Simulation summary

formula; symmetry; system; measured; functional; remark; result
AmCmZr2O7; Imma; -; -; r2SCAN; -; "energy above hull 1 meV/atom; cohesive energy 7.00 eV/atom; density 8.58 g/cm³; net moment 1 μB per formula unit; formation energy with spin-orbit coupling -3.604 eV/atom"
GaAl3N4; #160; +2% biaxial strain in the (0001) plane; GaAl3N4 (alloy, P63mc): band gap 5.2 eV (film, doped, 295 K, photoluminescence); HSE06; -; theoretical smallest direct gap 4.294 eV
Mn6O5F7; C2; -; -; r2SCAN+U; -; volume 11 Å³ per atom
TiNb6Mo2; #12; -; -; r2SCAN; -; "interband ε2 (3 eV) 19; interband ε2 (5 eV) 18"
HfZr2N2; #71; -; -; r2SCAN; -; volume 14 Å³ per atom
Fm-3m TaN(100) on Pca21 PtGeSe(010); -; -; -; r2SCAN+rVV10; this method failed a lab check: work of separation; work of separation 1.96 J/m²
Zr5O2N5; #12; -; -; r2SCAN; -; "shear modulus 128 GPa; Young's modulus 326 GPa; Poisson ratio 0.27; density 6.45 g/cm³; hydrostatic bulk modulus 237 GPa; universal anisotropy index 0.78"
Ni2CuIn4; R-3m; -; -; r2SCAN; -; "elastic constant C33 102.8 GPa; elastic constant C44 34.13 GPa; Poisson's ratio (Hill average) 0.376; longitudinal speed of sound in a polycrystal 3.826 km/s; transverse speed of sound in a polycrystal 1.704 km/s; elastic Debye temperature 215.5 K"
(0001) Ni3Au2In2 surface; #166; 6.7 Å film; -; HSE06; doubtful; density of states within about 0.2 eV of the Fermi level 0.383 states/eV per atom
Fe2Co3Sn; P-3m1; on the lattice of Fe2Co3Ge; -; PBEsol; -; lowest optical phonon at the zone centre (negative if imaginary) 154.3 cm⁻¹
Zr6PtSb2; P-62m; -; -; the Boltzmann equation for a metal (on r2SCAN's electron-phonon coupling, with PBEsol's spin-orbit correction); -; "mean free path of electrons at 300 K in r2SCAN, with any correction for spin-orbit coupling 4.2 nm; phonon-limited resistivity at 300 K in r2SCAN, with any correction for spin-orbit coupling 48.65 μΩ cm; resistivity at 300 K of a square wire 8 nm wide in r2SCAN, with any correction for spin-orbit coupling 25.4 μΩ cm; Drude lifetime of the electrons at 300 K in r2SCAN, with any correction for spin-orbit coupling 9.9 fs; ratio of the highest to the lowest resistivity by direction 6.60; phonon-limited resistivity at 300 K along the best direction 21.13 μΩ cm"
Cs3RbRu2O8; #164; -; -; r2SCAN; -; volume 22 Å³ per atom